{"compound": "B₂S₃", "space_group": "P1", "method": "r2SCAN", "calculated Kane energy at the minimum direct band gap [eV]": 1.20}
{"compound": "V₂O₃F₄", "space_group": "Cc", "method": "a learned potential", "energy of the lowest competing structure found in a search relative to this crystal (both relaxed with a machine-learning potential, not DFT) [meV/atom]": -57}
{"compound": "Th₄Ge₃", "space_group": "Pm-3m", "method": "r2SCAN", "ΔE_f [eV atom⁻¹]": -0.60}
{"compound": "RbTi2(PO4)3", "space_group": "R-3c", "method": "r2SCAN", "calculated band gap [eV]": 3.18}
{"compound": "SnClF", "space_group": "Pnma", "method": "r2SCAN+rVV10", "density ρ [g cm⁻³]": 4.16, "energy relative to competing phases [meV/atom]": 28, "E_coh [eV atom⁻¹]": 3.72}
{"compound": "BaLaAlO₄", "space_group": "I4mm", "method": "SevenNet-0 (machine-learned potential)", "lowest Γ-point phonon frequency excluding acoustic modes (imaginary reported as negative) [cm-1]": 86.40}
{"compound": "GaAl₅Sb₅As", "space_group": "Pmm2", "method": "r2SCAN", "hole effective mass m_h* harmonically averaged over directions [m0]": 0.261, "alloy formation enthalpy from the Pmm2 parent compounds GaAl₅As₆ and GaAl₅Sb₆ [meV/atom]": 11.86}
{"compound": "Li3GaAs2", "space_group": "Pn-3m", "method": "r2SCAN", "cell volume per atom [Å^3/atom]": 17.9}
{"compound": "MgIrPdGa", "space_group": "F-43m", "method": "r2SCAN", "density ρ [g cm⁻³]": 11.32, "E_coh [eV atom⁻¹]": 4.54, "N(E_F) [per eV per atom]": 0.36}
{"compound": "TiTa₄C₅", "space_group": "I4/m", "method": "r2SCAN", "bandwidth of hyperbolic dispersion [eV]": 0.00, "CIE 1976 a,b chroma": 17, "CIE L*": 70, "colour coordinate a*": 9, "CIE b*": 15, "minimum plasma frequency over polarization directions [eV]": 6.98}
{"compound": "L12 ZrIr₃", "method": "PBEsol", "second-order elastic constant C44 [GPa]": 220.5, "Poisson's ratio (Voigt–Reuss–Hill average)": 0.266, "polycrystalline longitudinal sound velocity [km s⁻¹]": 5.358, "polycrystalline transverse sound velocity [km s⁻¹]": 3.026, "Debye temperature from elastic constants [K]": 404.3}
{"compound": "K2NaGdF6", "space_group": "Fm-3m", "method": "r2SCAN", "calculated minimum vertical gap between the valence and conduction bands [eV]": 6.17}
{"compound": "ThNF", "space_group": "P-3m1", "method": "r2SCAN+rVV10", "magnetization M [Bohr magnetons per atom]": 0.00}
{"compound": "RuCoSi₂", "system": "(001) slab, about 9 Å thick", "method": "PBE", "DOS near E_F (about ±0.2 eV) [states/eV per atom]": 0.474}
{"compound": "beta-WB", "space_group": "Cmcm", "lab value": "WB (I41/amd): volume = 10.27 Å³/atom (diffraction)", "method": "PBEsol", "cell volume per atom [Å^3/atom]": 10.3}
{"compound": "TiNbAs2", "space_group": "P63mc", "method": "the learned potential PET-MAD, at its own relaxed structure and not DFT's", "volume V after geometry optimisation with a machine-learned force field [Å^3/atom]": 17.69, "E_f (MLIP energies, MLIP-relaxed geometries) [eV atom⁻¹]": -0.819, "energy relative to competing phases from a machine-learning potential at its own optimized geometries [meV/atom]": 118}